First-principles data

When MgTaRh2 (I4/mmm) is calculated with r²SCAN, the K_0 is 204 GPa.

We ran r²SCAN+rVV10 on the (312̄) surface plane of Sc₄SeTe₄ (C2/m) (Sc-terminated, with Sc₂Te₄Se beneath) and found that its azimuthally averaged tensile surface stress is 1.2 N/m.

When Bi2MgHfO6 (R3) is calculated with r²SCAN, the shear modulus G is 37.6 GPa, the elastic modulus is 98.6 GPa, the Poisson's coefficient ν is 0.31, the mass per unit volume is 8.78 g cm⁻³, the inverse volume compressibility is 84.1 GPa and the universal elastic anisotropy (A_U) is 3.0.

When intermetallic Y₂W (I4/mmm) (under an applied pressure of 8 GPa) is calculated with HSE06 (remark: without LO-TO splitting), the highest optical phonon frequency at Γ is 202 cm-1.

When europium nickel antimonide (EuNi₂Sb₂) (I4/mmm) is calculated with r²SCAN, the mass per unit volume is 8.30 g cm⁻³.

We ran r²SCAN with HSE06's shift on amorphous Ge28In8Te59Se5 (remark: a learned potential made the glass; this method failed a lab check: Tauc gap, between like materials) and found that its calculated E_Tauc is 0.562 eV.

When Ac vacancy in Cs2Ac2ZrSe6 (C2/m) (in the growth that favours it most) is calculated with r²SCAN+rVV10 with HSE06 band edges (remark: further charges may be stable), the charge-state -3 formation energy (E_F at the VB maximum) is 6.33 eV.

We ran PBEsol on a sheet of MoS₃SeW (remark: doubtful) and found that its electron affinity (EA) is 4.10 eV.

When TiAl(001) on top of BaSnO₃(100), fit 3 is calculated with r²SCAN+rVV10 (remark: this method failed a lab check: work of separation), the interfacial work of separation is 4.37 J/m².

When Sc2MgCu (P4/mmm) is calculated with r²SCAN, the K_0 is 64 GPa.

We ran r²SCAN on magnesium scandium tin nitride (MgSc₂SnN₄) (Pmm2) and found that its average electron effective mass is 0.21 m0.

When O on the P site (O(P)) in gallium aluminum phosphide (Ga₃AlP₄) (P4̄3m) is calculated with r²SCAN with HSE06 band edges, the spectral width of the emission at T = 300 K (h⁺ capture, initial q = 0) is 0.33 eV.

Measurements on Tl3AsSe3 (R3m) find a C11 of 33.9 GPa (acoustic velocity), a C33 of 37.2 GPa (acoustic velocity) and a C44 of 8.15 GPa (acoustic velocity). When thallium arsenic selenide (R3m) is calculated with HSEsol (remark: from a calculation that gave no moduli), the elastic tensor component C11 is 24.4 GPa, the elastic tensor component C12 is 21.7 GPa, the elastic tensor component C13 is 19.2 GPa, the elastic tensor component C33 is 28.6 GPa, the elastic tensor component C44 is 5.1 GPa and the elastic tensor component C66 is 1.4 GPa.

When O on the F site (O(F)) in potassium yttrium fluoride (KY₃F₁₀) (Fm3̄m) (32f position, fractional coordinates 0.39, 0.39, 0.39, synthesis conditions most favouring the defect) is calculated with r²SCAN with HSE06 band edges, the charge-state +3 formation energy (E_F at the VB maximum) is -1.41 eV, the charge-state +2 formation energy (E_F at the VB maximum) is -1.07 eV, the charge-state +1 formation energy (E_F at the VB maximum) is 0.33 eV, the charge-state 0 formation energy (E_F at the VB maximum) is 1.93 eV and the charge-state -1 formation energy (E_F at the VB maximum) is 5.44 eV.

We ran r²SCAN on a random alloy of Mn₀.₂₅Zn₀.₇₅Pd (P4/mmm) and found that its mean abs. μ_spin in Mn spheres is 4.12 μ_B.

When lithium vanadium oxide (LiVO₂) (I4₁/amd) is calculated with HSE06, the density of states N(E) averaged over approximately E_F ± 0.4 eV is 0.006 states/eV per atom and the maximum atom-resolved spin moment is 1.607 μ_B.